Heat capacity at 300 K: calculated and measured

### α-Ti3SiC2
| source | value | notes |
|---|---|---|
| experiment | 110 J/(mol K) | heat capacity, ceramic, 298 K |
| DFT-r2SCAN | 113.4 J/(K mol Ti3SiC2) | calculated |
| PBEsol, quasi-harmonic to first order, at constant pressure, with the electrons' part, if any | 112.8 J/(K mol Ti3SiC2) | calculated |
| r²SCAN, quasi-harmonic to first order, at constant pressure, with the electrons' part, if any | 113.4 J/(K mol Ti3SiC2) | calculated |

### fcc Ir (Fm-3m)
| source | value | notes |
|---|---|---|
| experiment | 25 J/(mol K) | heat capacity, fcc, 298 K |
| DFT (LDA) | 24.79 J/(K mol Ir) | calculated |
| r²SCAN, quasi-harmonic to first order, at constant pressure, with the electrons' part, if any | 24.9 J/(K mol Ir) | calculated |
| DFT-PBE | 25.07 J/(K mol Ir) | calculated |
| DFT-PBEsol | 24.87 J/(K mol Ir) | calculated |
| DFT-r2SCAN | 24.9 J/(K mol Ir) | calculated |
| PET-OMAD-S (machine-learned potential) | 24.3 J/(K mol Ir) | calculated |

### CaPd2As2 (I4/mmm)
| source | value | notes |
|---|---|---|
| experiment | 123 J/(mol K) | heat capacity, 300 K, relaxation calorimetry |
| PBEsol, quasi-harmonic to first order, at constant pressure | 125 J/(K mol CaPd2As2) | calculated |
| r²SCAN, quasi-harmonic to first order, at constant pressure, with the electrons' part, if any | 126 J/(K mol CaPd2As2) | calculated |
| DFT-PBEsol | 125.2 J/(K mol CaPd2As2) | calculated |

### rock-salt ThC (Fm-3m)
| source | value | notes |
|---|---|---|
| experiment | 45.1 J/(mol K) | heat capacity, NaCl type |
| experiment | 44 J/(mol K) | heat capacity, rock-salt, 298 K |
| PBEsol, quasi-harmonic to first order, at constant pressure, with the electrons' part, if any | 46.4 J/(K mol ThC) | calculated |
| r²SCAN, quasi-harmonic to first order, at constant pressure, with the electrons' part, if any | 46.6 J/(K mol ThC) | calculated |

### LiNO3 (R-3c)
| source | value | notes |
|---|---|---|
| experiment | 83.3 J/(mol K) | heat capacity, 298 K |
| DFT-PBEsol | 84.45 J/(K mol LiNO3) | calculated |
| PET-OMAD-S (machine-learned potential) | 83.55 J/(K mol LiNO3) | calculated |
| PBEsol, quasi-harmonic to first order, at constant pressure, with the electrons' part, if any | 87 J/(K mol LiNO3) | calculated |

### orthorhombic YF3 (Pnma)
| source | value | notes |
|---|---|---|
| experiment | 95.2 J/(mol K) | heat capacity |
| experiment | 86.9 J/(mol K) | heat capacity, 298 K |
| experiment | 22.759 cal/(mol K) | heat capacity, orthorhombic, 298 K |
| DFT-r2SCAN | 87.6 J/(K mol YF3) | calculated |

### alpha-Al2O3 (R-3c)
| source | value | notes |
|---|---|---|
| experiment | 79 J/(mol K) | heat capacity, corundum, 300 K |
| experiment | 79.5 J/(mol K) | heat capacity, corundum, 298 K |
| experiment | 77 J/(mol K) | heat capacity, sapphire, 298 K |
| r²SCAN, quasi-harmonic to first order, at constant pressure, with the electrons' part, if any | 80 J/(K mol Al2O3) | calculated |
| a learned potential, quasi-harmonic to first order, at constant pressure, without any electrons' part, on a structure that the potential relaxed and DFT didn't | 78.5 J/(K mol Al2O3) | calculated |
| DFT-r2SCAN | 80 J/(K mol Al2O3) | calculated |
| first-order quasi-harmonic phonons in HSE06 (with r²SCAN's k-mesh correction) | 80 J/(K mol Al2O3) | calculated |

### rutile GeO2
| source | value | notes |
|---|---|---|
| experiment | 50.166 J/(mol K) | heat capacity, crII, 298.15 K |
| experiment | 11.976 cal/(mol K) | heat capacity, tetragonal, 298 K |
| experiment | 50.4 J/(mol K) | heat capacity, rutile, 293 K |
| first-order quasi-harmonic phonons in HSE06 (with r²SCAN's k-mesh correction) | 51 J/(K mol GeO2) | calculated |
| DFT-r2SCAN | 51.3 J/(K mol GeO2) | calculated |
| DFT-PBEsol | 52.35 J/(K mol GeO2) | calculated |
| r²SCAN, quasi-harmonic to first order, at constant pressure, with the electrons' part, if any | 51.3 J/(K mol GeO2) | calculated |
| PET-OMAD-S (machine-learned potential) | 52.5 J/(K mol GeO2) | calculated |

### cubic CaF2
| source | value | notes |
|---|---|---|
| experiment | 67.03 J/(mol K) | heat capacity, fluorite, 298 K |
| experiment | 66.9 J/(mol K) | heat capacity, fluorite, 298 K |
| experiment | 66.64 J/(mol K) | heat capacity, 273 K |
| experiment | 68.7 J/(mol K) | heat capacity, fluorspar, 303 K |
| a learned potential, quasi-harmonic to first order, at constant pressure, on a structure that the potential relaxed and DFT didn't | 66.9 J/(K mol CaF2) | calculated |
| DFT-PBEsol | 67.59 J/(K mol CaF2) | calculated |
| DFT-PBE | 68.7 J/(K mol CaF2) | calculated |
| PET-OMAD-S (machine-learned potential) | 67.83 J/(K mol CaF2) | calculated |
| r²SCAN, quasi-harmonic to first order, at constant pressure, with the electrons' part, if any | 67.5 J/(K mol CaF2) | calculated |
| first-order quasi-harmonic phonons in HSE06 (with r²SCAN's k-mesh correction) | 68.4 J/(K mol CaF2) | calculated |
| DFT (LDA) | 66.12 J/(K mol CaF2) | calculated |
| DFT-r2SCAN | 66.54 J/(K mol CaF2) | calculated |

### Cu3As (I-43d)
| source | value | notes |
|---|---|---|
| experiment | 102 J/(mol K) | heat capacity, domeykite |
| r²SCAN, quasi-harmonic to first order, at constant pressure, with the electrons' part, if any | 99.2 J/(K mol Cu3As) | calculated |

### tetragonal Mo5Si3 (I4/mcm)
| source | value | notes |
|---|---|---|
| experiment | 43.095 cal/(mol K) | heat capacity, 298 K |
| DFT-r2SCAN | 180.8 J/(K mol Mo5Si3) | calculated |
| a learned potential, quasi-harmonic to first order, at constant pressure, without any electrons' part, on a structure that the potential relaxed and DFT didn't | 177.6 J/(K mol Mo5Si3) | calculated |

### pyrite FeS2
| source | value | notes |
|---|---|---|
| experiment | 62.17 J/(mol K) | heat capacity, 298 K |
| experiment | 62.2 J/(mol K) | heat capacity, pyrite, 298 K |
| experiment | 61.9 J/(mol K) | heat capacity, pyrite, 298 K |
| experiment | 60 J/(mol K) | heat capacity, pyrite, 273 K |
| DFT-PBEsol | 60.78 J/(K mol FeS2) | calculated |
| PET-OMAD-S (machine-learned potential) | 62.04 J/(K mol FeS2) | calculated |